Simulation summary

Crystal & Symmetry & Theory & Result & experiment \\
\hline
monoclinic At1 H1 O1 Ra2 & C2/m & r²SCAN+rVV10 & E above hull 0.0 meV/atom; crystal density 7.16 g/cm³; E_form (SOC) -1.775 eV/atom & - \\
orthorhombic Ba1 F4 V1 & Cmcm & r²SCAN+U & E above hull 21 meV/atom; crystal density 4.81 g/cm³ & - \\
monoclinic Cl6 Co2 Mg1 & C2/m & r²SCAN+U+rVV10 & E above hull 77 meV/atom; crystal density 2.76 g/cm³ & - \\
triclinic Ga1 K2 Np3 O12 & P-1 & r²SCAN+U & E above hull 91 meV/atom; crystal density 5.60 g/cm³ & - \\
monoclinic C14H14Cl2CoN4 & P2_1 & r²SCAN+rVV10 & E above hull 234 meV/atom; energy of cohesion 4.88 eV/atom; crystal density 1.70 g/cm³ & - \\
C12H12Cl2CuN8O8 & C2/m & r²SCAN+rVV10 & E above hull 543 meV/atom; energy of cohesion 4.50 eV/atom; crystal density 2.05 g/cm³ & - \\
monoclinic As2 O9 Te2 & Cc & r²SCAN & E above hull 9 meV/atom; energy of cohesion 3.91 eV/atom; crystal density 4.87 g/cm³; E_form (SOC) -1.142 eV/atom & - \\
triclinic selenium monosulfide & P1 & r²SCAN+rVV10 & E above hull 42 meV/atom; energy of cohesion 2.85 eV/atom; crystal density 3.59 g/cm³ & SeS (phase not stated): density = 3.056 g/cm³ (273 K) \\
orthorhombic La3 Nb1 O7 & Cmcm & r²SCAN & E above hull 0.0 meV/atom; energy of cohesion 7.04 eV/atom; crystal density 6.27 g/cm³ & - \\
orthorhombic F2 I1 Na1 O2 & Cmcm & r²SCAN & E above hull 0.0 meV/atom; energy of cohesion 3.13 eV/atom; crystal density 3.92 g/cm³; E_form (SOC) -1.495 eV/atom & formation enthalpy = -848.7 kJ/mol (298 K, solution calorimetry) \\
Li2VI4 & Cmmm & r²SCAN+U+rVV10 & E above hull 3 meV/atom; crystal density 4.62 g/cm³; E_form (SOC) -1.092 eV/atom & - \\
CdIn2Cl2F2 & C2/m & r²SCAN+rVV10 & E above hull 31 meV/atom; energy of cohesion 3.24 eV/atom; crystal density 4.70 g/cm³ & - \\
triclinic Al4 Gd4 O11 & P1 & r²SCAN & E above hull 76 meV/atom; energy of cohesion 6.65 eV/atom; crystal density 7.35 g/cm³ & - \\
orthorhombic germania & Fddd & r²SCAN & E above hull 132 meV/atom; energy of cohesion 4.87 eV/atom; crystal density 3.52 g/cm³ & GeO2 (amorphous): density = 3.667 g/cm³; GeO2 (rutile, P42/mnm): cohesive energy = 340.9 kcal/mol \\
C14H14Br2NbO4 & C2/c & r²SCAN+rVV10 & E above hull 233 meV/atom; energy of cohesion 4.96 eV/atom; crystal density 2.26 g/cm³ & - \\
trigonal Ca1 F9 Hg2 K3 & P-3m1 & r²SCAN & E above hull 54 meV/atom; energy of cohesion 3.54 eV/atom; crystal density 4.46 g/cm³; E_form (SOC) -2.637 eV/atom & - \\
rhombohedral Ir1 O6 Ru1 Sr2 & R-3 & r²SCAN & E above hull 26 meV/atom; energy of cohesion 5.33 eV/atom; crystal density 7.68 g/cm³; E_form (SOC) -1.940 eV/atom & - \\
triclinic C8H3B2Br4MnO3 & P-1 & r²SCAN+rVV10 & E above hull 456 meV/atom; energy of cohesion 5.12 eV/atom; crystal density 2.60 g/cm³ & - \\
monoclinic Cl5 Cu1 Tl1 V1 & C2/c & r²SCAN+U+rVV10 & E above hull 31 meV/atom; crystal density 4.33 g/cm³; E_form (SOC) -1.152 eV/atom & - \\
trigonal As2 Be2 K1 Li1 & P-3m1 & r²SCAN & E above hull 25 meV/atom; energy of cohesion 3.17 eV/atom; crystal density 3.14 g/cm³ & - \\
monoclinic Li4 O6 Te1 Zn1 & C2 & r²SCAN & E above hull 0.0 meV/atom; energy of cohesion 4.13 eV/atom; crystal density 4.72 g/cm³; E_form (SOC) -1.865 eV/atom & - \\
orthorhombic In3 O7 Sb1 & Cmcm & r²SCAN & E above hull 52 meV/atom; energy of cohesion 4.42 eV/atom; crystal density 7.17 g/cm³; E_form (SOC) -1.723 eV/atom & - \\
orthorhombic Ca1 Na2 S4 Te1 & Imma & r²SCAN & E above hull 82 meV/atom; energy of cohesion 3.44 eV/atom; crystal density 3.14 g/cm³; E_form (SOC) -1.139 eV/atom & - \\
monoclinic Cu1 Se3 Ti1 Tl1 & P2_1/m & r²SCAN & E above hull 7 meV/atom; energy of cohesion 3.91 eV/atom; crystal density 6.59 g/cm³; E_form (SOC) -0.841 eV/atom & - \\